Compound, Space group, Case, Method, Remark, Result, experimental value
RbCdAsF6, P312, -, r2SCAN, -, formation energy per atom -2.4 eV/atom, -
La₂MgSn, No. 225, -, r2SCAN, -, "5p-projected electron count per Sn site in the occupied bands 2.9; tin 5p band centre (filled states only, Fermi level at zero) -2.11 eV", -
WMo₃S₄Se₄, No. 187, "neutral S-on-Se antisite defect (next to 3 Mo), 36-atom cell", LDA, -, calculated largest energy gap near the Fermi level 0.615 eV; calculated HOMO-LUMO gap 0.615 eV, -
CsIrTe₂, No. 160, -, r2SCAN+rVV10 shifted to the HSE06 gap, -, RI at 589 nm (polarization ⊥ c) 5.07; real part of the refractive index for E ∥ c at 589 nm 3.40, -
ScMoSnN, P63mc, -, PBEsol, -, atomic volume 15 A^3/atom, -
Ge₄Te₅, No. 164, spin-orbit: if heavy, "Eliashberg theory (on r2SCAN's linear response, with PBEsol's spin-orbit correction)", -, "Tc from the isotropic Eliashberg equations using r2SCAN with any SOC correction applied 3.1 K; Tc (anisotropic Eliashberg, r2SCAN, any SOC correction included) 4.3 K; dimensionless e-ph coupling constant 0.81; electron-phonon-coupling-weighted log-average phonon energy 7.3 meV; r2SCAN electronic specific heat coefficient γ, including any spin-orbit correction 14.80 mJ/(mol K²); clean-limit λL (r2SCAN, SOC-corrected where applicable) 97 nm", -
LaCu2Zn, R-3m, -, r2SCAN, -, atomic volume 19 A^3/atom, -
ThCu2Si2, I4/mmm, -, r2SCAN, -, Cu quadrupolar coupling magnitude 9.39 MHz; highest ν_NQR(Cu) 4.70 MHz; Si-site Vzz 2.81 ×10²¹ V/m²; EFG asymmetry parameter η at the Si site 0.00, -
GdYPt₄Sn₂, No. 187, -, r2SCAN, -, Sn-site Vzz 17.9 ×10²¹ V/m²; EFG asymmetry parameter η at the Sn site 0.00, -
Sr₄SnO₆, No. 167, holes, HSE06 + spin-orbit coupling, "The holes are so heavy that they may hop rather than move in bands, which the calculation assumes", Seebeck coefficient S at T = 900 K and doping concentration 1e+18 cm⁻³ 896 μV/K; Seebeck coefficient S at T = 900 K and doping concentration 1e+19 cm⁻³ 698 μV/K; Seebeck coefficient S at T = 900 K and doping concentration 1e+20 cm⁻³ 500 μV/K; Seebeck coefficient S at T = 900 K and doping concentration 1e+21 cm⁻³ 301 μV/K, -
ZrTaGaC, No. 156, -, MACE-MPA-0 (machine-learned potential), -, single-crystal elastic constant C44 95.63 GPa; polycrystalline Poisson's ratio ν (Hill average) 0.263; longitudinal acoustic velocity (polycrystalline average) 5.273 km/s; shear sound speed (polycrystalline) 2.990 km/s; elastic Debye temperature θD 395.8 K, -
1T-CrSe₂, -, -, r2SCAN + spin-orbit coupling, -, magnetocrystalline anisotropy coefficient -0.63 MJ/m³; magnetocrystalline energy -0.24 meV per magnetic atom; magnetic polarization J (spin only) 0.44 T, -
V₂B, No. 140, -, HSE06, -, atomic volume 10 A^3/atom, -
K2MnSe3, C2/c, -, r2SCAN+rVV10, -, nearest-neighbour Mn–Se distance 2.37 Å; nearest-neighbour K–Se distance 3.28 Å, -
Tl₂B₁₂H₁₂, No. 202, -, r2SCAN, -, nearest-neighbour B–H distance 1.20 Å; nearest-neighbour Tl–H distance 2.93 Å, -
huntite-type NdAl₃(BO₃)₄, -, -, r2SCAN, 4f levels left out, energy above the ground-state hull 0.0 meV per atom; crystal density 4.15 g/cm³, "density 4.15 g/cm³ (huntite, from lattice constants)"
C₃₆H₂₈N₂NiO₂, No. 2, -, r2SCAN+rVV10 shifted to the HSE06 gap, -, calculated absorption onset relative to the band gap 0.02 eV; absorption coefficient at 589 nm from direct transitions 0.00 per μm; ideal solar cell efficiency for a 0.5 μm thick absorber with direct absorption only 7.3 %, -
V₄AuAlC₂, No. 187, -, optB86b-vdW, -, atomic volume 12 A^3/atom, -
Ag₆ZnAl₅, No. 12, -, r2SCAN, -, formation energy per atom 0.0 eV/atom, -
AgCuF₃, No. 12, -, r2SCAN, -, energy above the ground-state hull 17 meV per atom; atomisation energy per atom 3.44 eV/atom; crystal density 5.90 g/cm³, -
Sr3Be2O5, P21/c, -, r2SCAN, -, CBM effective mass 0.45 mₑ, -
Cu₂InSn, No. 25, -, r2SCAN, -, atomic volume 19 A^3/atom, -
AuSb₂S₂, No. 11, -, r2SCAN + spin-orbit coupling, "The undoped crystal's own electrons and holes change the coefficient by 10 μV/K or more up to 10²¹ per cm³ at 300 K, up to 10²¹ at 600 K and up to 10²¹ at 900 K, and the second set's often at heavier doping and lower temperature too. Those values hang on the overlap, and on giving electrons and holes the same relaxation time. r2SCAN can close a real gap. HSE06 gives these bands no gap", intrinsic σ/τ at 300 K 120 ×10¹⁸ per Ω m s; intrinsic σ/τ at 600 K 120 ×10¹⁸ per Ω m s; intrinsic σ/τ at 900 K 120 ×10¹⁸ per Ω m s, -
Cs2KPaF8, I-4m2, -, r2SCAN shifted to the HSE06 gap, -, long-wavelength refractive index 1.50; optical dielectric constant 2.24; real refractive index (589 nm) 1.51; birefringence Δn at long wavelengths 0.001; Δn(589 nm) 0.001; Abbe's number 64, -
In₂GaAs₃, No. 119, electrons, r2SCAN + spin-orbit coupling, "The undoped crystal's own electrons and holes change the coefficient by 10 μV/K or more up to 10¹⁸ per cm³ at 600 K and up to 10¹⁸ at 900 K, and the second set's often at heavier doping and lower temperature too. Those values hang on the gap, and on giving electrons and holes the same relaxation time. r2SCAN usually makes a gap too narrow. HSE06 gives these bands a gap of 0.49 eV", maximum power factor per unit relaxation time (PF/τ) at 900 K 4.2 ×10¹⁰ W/(m K² s), -
Ca2LaSb2, P-3m1, -, r2SCAN+rVV10, -, "antimony 5p band centre (filled states only, Fermi level at zero) -2.69 eV", -
(110) W5Si3-type V₅Si₃ surface, -, half a layer of Si termination above 2 V, r2SCAN, -, directionally averaged tensile surface stress 3.7 N/m, -
Ba₃RhC₃N₃, No. 176, +1.6% uniaxial strain along [11-20], r2SCAN, -, unit-cell parameter a 9.248 Å; length of lattice vector c 5.805 Å; crystal density 4.527 g/cm³; ⟨dNN⟩ 1.762 Å; d_min(Ba–first shell) 2.762 Å; longest Ba bond length in the first coordination shell 3.613 Å, "unstrained Ba3RhC3N3 (P63/m): a = 9.233, c = 5.816 Å (293 K, synchrotron powder diffraction)"
BaAl₄O₇, No. 15, -, r2SCAN, -, effective mass of holes in the c direction 0.64 mₑ, -
Sc₂Se₃, No. 148, -, r2SCAN, -, 3d-projected electron count per Sc site in the occupied bands 1.6; 4p-projected electron count per Se site in the occupied bands 4.7; band center ε_4p − E_VBM of occupied Se states -2.30 eV, -
Zn₂SiS₄, No. 121, -, r2SCAN, -, energy above the ground-state hull 5 meV per atom; atomisation energy per atom 3.66 eV/atom; crystal density 3.29 g/cm³, -
YPt₂Zn, No. 166, -, r2SCAN, -, width of the photon-energy range with hyperbolic dispersion 0.00 eV; average interband ε₂ between 800 and 2500 nm 44, -